Simulation summary

crystal	symmetry	system	functional	volume per atom [Å³/atom]	expt.
magnesium silicide Mg2Si	Fm-3m, no. 225	-	r²SCAN	21.2	volume 21.34 Å³/atom (diffraction)
C30H18CuN2O8Re2S10	P-1, no. 2	-	r2SCAN+rVV10	12.3	-
Lu3RuGa2Zn3	P-62m	-	PET-OMat-S (machine-learned potential)	19.0	-
GeAs2Se5	P21/c, no. 14	-	r2SCAN+rVV10	27.4	-
cobalt indium germanide Co6InGe	P4/mmm, no. 123	-	r²SCAN	12.2	-
potassium copper neptunium telluride K2Cu2NpTe4	C2/m, no. 12	-	r2SCAN+rVV10	29.6	-
Sc2GeTe4	P2/m, no. 10	-	r2SCAN+rVV10	29.1	-
MgGaF5	C2/c	-2.4% biaxial strain in the (100) plane	HSE	11.5	-